[PET-OMAD-S+D3(BJ) (machine-learned potential)] monoclinic SnSSe (C2/m), two-dimensional crystal, 3-layer stack: cleavage energy = 0.57 J/m²
[HSE] RbNbB2O6 (Pmn21): calculated band gap = 4.83 eV
[r²SCAN] LiBaLaWO6 (I-4): net magnetic moment = 0.00 μB per atom
[r²SCAN] vacancy-ordered double perovskite rubidium hexachlorotellurate, (111) surface plane, 18.3 Å slab: surface ionization energy = 6.27 eV
[r²SCAN] orthorhombic disodium tellurate (Pbam): static dielectric constant = 9.2
[GGA-PBE] ScFeH7 (R3m): density = 2.82 g/cm³, energy above competing phases = 20 meV/atom, cohesive energy = 2.98 eV/atom
[r²SCAN] hexagonal ordered Si0.5Sn0.5 (P-6m2), under biaxial strain of -0.8% in the (0001) plane: volume = 26.8 Å³ per atom
[r²SCAN] KIrH4 (P4/mmm): net magnetic moment = 0.00 μB per atom
[r²SCAN] tetragonal BaFeO2F (P4/mmm): largest atomic moment = 3.78 μB, magnetisation = 0.00 T, lead of parallel spins over the best other order = -184 meV per magnetic atom [observed: BaFeO2F (6H hexagonal perovskite, P63/mmc): ordered moment 3.32 μB (for Fe, 300 K, neutron powder diffraction)]
[HSE] orthorhombic CsCuCd2Se3 (Ama2): calculated least direct gap = 0.73 eV, density = 5.39 g/cm³, energy above competing phases = 46 meV/atom
[r²SCAN] Cs2LiLaSb2 (Ibam): net magnetic moment = 0.00 μB per atom
[revPBE] cubic MoCoAgCu (F-43m) (remark: doubtful: it includes the strain energy of another functional's geometry): formation energy = 0.49 eV per atom
[r²SCAN] monoclinic KB2H7 (C2): calculated band gap = 6.47 eV
[AM05] hexagonal Al2CGe (P63/mmc) (remark: without LO-TO splitting): highest zone-center phonon frequency = 606 cm⁻¹
[HSE] CsZnSb (P21/c): calculated least direct gap = 1.34 eV
[r²SCAN] tetragonal Fe2SiSe4 (P-42m): net magnetic moment = 0.00 μB per atom
[r²SCAN+U+rVV10] rhombohedral lutetium trifluoride (R-3c): volume = 16.1 Å³ per atom
[r²SCAN] Rb2ClI (P4/mmm): calculated band gap = 4.02 eV
[GGA-PBE] trigonal CrNiP8 (P-31c): density = 4.21 g/cm³, energy above competing phases = 42 meV/atom, cohesive energy = 3.92 eV/atom, states at Fermi level = 0.35 per eV per atom
[r²SCAN] cubic RuRhAgCu (F-43m): net magnetic moment = 0.81 μB per atom
[r²SCAN+rVV10] orthorhombic BaPdPbBi (Cmcm): volume = 30.2 Å³ per atom
[GGA-PBEsol] NaZnP (F-43m): mean electron effective mass = 0.06 electron masses
[r²SCAN] layered lithium niobite, NSP calculation: formation energy = -2.61 eV per atom
[r²SCAN] orthorhombic Sr6GaGe (Amm2): volume = 42.2 Å³ per atom
[PET-MAD-S 1.6 (machine-learned potential)] trigonal WMoBSi (P3m1): formation energy = -0.14 eV per atom
[HSE] BaF2 (P-3m1): calculated least direct gap = 8.11 eV [observed: BaF2 (fluorite, Fm-3m): smallest direct gap 11.0 eV (single crystal, Γ15-Γ1 interband transition, above exciton peak, reflection spectra)]
[LDA] cubic LiAlSi (F-43m), P = 7.5 GPa: volume = 15.1 Å³ per atom [observed: LiAlSi (F-43m) at ambient pressure: volume 17.38 Å³/atom (diffraction)]
[r²SCAN+rVV10] trigonal Li2SiH4Cl2 (P3): density = 1.33 g/cm³, energy above competing phases = 51 meV/atom, cohesive energy = 3.12 eV/atom
[r²SCAN with the coupling to phonons] hexagonal ScMoC2 (P63/mmc): Sommerfeld coefficient γ in r2SCAN = 26.97 mJ/(mol K²)
[LDA] orthorhombic TiCu (Pnma): density of states within about 0.2 eV of the Fermi level = 1.215 states/eV per atom
[r²SCAN+rVV10] orthorhombic CsLuCdTe3 (Cmcm): net magnetic moment = 0.00 μB per atom
[GGA-PBEsol] MnTiO3 (R3c), at 4 GPa: calculated band gap = 0.74 eV